formula & symmetry & system & lab value & theory & remark & result \\
\hline
GaAs (gallium arsenide) & P6_3/mmc & - & GaAs (F-43m): volume = 22.59 Å³/atom (diffraction) & DFT (LDA) & - & volume 18.5 Å³ per atom \\
BiCoIrO6 & P42nm & at 600 K & - & r²SCAN+U & - & lattice thermal conductivity (a) 4.7 W/(m K); lattice thermal conductivity (b) 4.7 W/(m K); lattice thermal conductivity (c) 5.1 W/(m K) \\
C2H5AgN2O5 (glycine silver nitrate) & P2_1 & - & - & r²SCAN+rVV10 & - & energy above hull 376 meV/atom; cohesive energy 4.15 eV/atom; density 2.99 g/cm³ \\
Hf2SSeTe2 & Pmm2 & - & - & DFT-PBEsol & doubtful & refractive index at 589 nm 3.586; extinction coefficient at 193 nm 1.741 \\
KCuSbBr6 & C2 & - & - & r²SCAN+rVV10 & - & nearest neighbours (Cu–Br) 2.44 Å; nearest neighbours (Sb–Br) 2.68 Å; nearest neighbours (K–Br) 3.22 Å \\
Sr6ScAl(BO3)6 & R-3 & magnesium-on-scandium substitution & - & r²SCAN with HSE06 band edges & further charges may be stable & zero phonon line (electron capture at charge 0) 5.35 eV; relaxation energy (electron capture at charge 0) 1.33 eV; mean phonon energy (electron capture at charge 0) 82 meV; lower bound on the Huang Rhys factor (electron capture at charge 0) 16.2; classical barrier to nonradiative capture (electron capture at charge 0) 3.03 eV; emission peak if radiative (electron capture at charge 0) 4.02 eV \\
SrHg2O2Cl2 & P21/c & Li on Sr's site, in equilibrium with the phases into which the crystal would decompose & - & r²SCAN with HSE06 band edges & further charges may be stable & formation energy with Fermi level in mid gap 1.65 eV \\
VFeSb & P6_3/mmc & - & - & PBEsol+DMFT & - & largest lasting moment of a d shell in the paramagnet 0.903 μB; largest instantaneous moment of a d shell 2.126 μB \\